{"compound": "Na₂Pt₂P₂S₇O", "space_group": "Cm, No. 8", "method": "hybrid DFT (HSE06)", "remark": "doubtful: it includes the strain energy of another functional's geometry", "formation energy [eV/atom]": -0.80}
{"compound": "MgTe", "space_group": "P4₂/mnm, No. 136", "method": "r²SCAN+rVV10", "formation energy [eV/atom]": -0.99, "observed": "MgTe (P63mc): formation enthalpy = -208 kJ/mol, or -1.08 eV/atom (powder, tabulated experimental enthalpy)"}
{"compound": "CrRh₂Pb", "space_group": "I4/mmm, No. 139", "system": "constrained to the CrRh₂Sn lattice", "method": "DFT (PBEsol)", "density of states within about 0.4 eV of the Fermi level [states/eV per atom]": 0.564, "largest spin moment on one atom [μB]": 2.692, "magnetocrystalline anisotropy (positive for an easy axis) [meV/atom]": -0.057, "magnetocrystalline anisotropy per volume (positive for an easy axis) [MJ/m³]": -0.620, "orbital moment of the most magnetic element [μB]": -0.011}
{"compound": "LaNi₂Cu₁₀", "space_group": "Fmmm, No. 69", "method": "DFT (r2SCAN)", "width of hyperbolic range [eV]": 0.00, "mean interband ε2 from 800 to 2500 nm": 48}